| Crystal | Symmetry | Case | Functional | Result | observed |
|---|---|---|---|---|---|
| CuAu-I AlGaAs$_2$ | - | - | PET-OMAD-S (machine-learned potential) | directionally averaged linear coefficient of thermal expansion (CTE) at room temperature 4.998 ppm/°C; macroscopic Grüneisen parameter at room temperature 0.591; constant-pressure heat capacity at room temperature 91.24 J/(mol K); S at 298.15 K 123.92 J/(mol K) | - |
| CaN8 | Im-3m | - | r2SCAN, harmonic | upper bound over lower bound of the lowest forbidden phonon frequency range (DFT-r2SCAN, 1 if there is none) 1.1; r2SCAN ZPE 91.3 meV atom⁻¹; vibrational contribution to the entropy at 298 K using the r²SCAN functional 217.8 J/(mol K) | - |
| K$_4$BeSb$_2$ | R$\bar{3}$m, No. 166 | - | r2SCAN+rVV10, quasi-harmonic to first order, at constant pressure | C$_p$(300 K) from r2SCAN 168.7 J/(mol K) | - |
| HfZr2S | P-6m2 | - | PET-OMAD, quasi-harmonic to first order, at constant pressure (on a structure that the potential relaxed and DFT didn't) | constant-pressure heat capacity at room temperature from a machine-learning potential 93.6 J/(mol K) | - |
| Yb$_3$LuPd$_4$ | Im$\bar{3}$m, No. 229 | - | PBEsol, quasi-harmonic to first order, at constant pressure, with the electrons' part, if any | isobaric heat capacity C$_p$ at room temperature (PBEsol) 209.6 J/(mol K) | - |
| Cs$_2$CN$_2$HCl | Pnma, No. 62 | - | a learned potential, harmonic, on a structure that the potential relaxed and DFT didn't | upper-to-lower edge frequency ratio of the lowest phonon band gap (machine-learning potential, 1 if no gap) 2.22; zero-point energy from a machine-learned potential 95.8 meV atom⁻¹; S$_{vib}$ (298 K, MLIP) 238.0 J/(mol K) | - |
| Be4WO7 | F-43m | temperature: 300 | self-consistent phonons (a learned potential corrected by r2SCAN, on DFT's structure as the potential relaxed it when warm) | SCPH vibrational entropy S$_{vib}$ at room temperature (r2SCAN-corrected potential) 124 J/(mol K); dynamical stabilization temperature (SCPH, r2SCAN-corrected potential) 0.0 K | - |
| NaNCO | R3m, No. 160 | - | DFT-PBEsol | S at 298.15 K 95.44 J/(mol K) | standard entropy 96.64 J/(mol K) (298.15 K, critically evaluated thermochemical data) |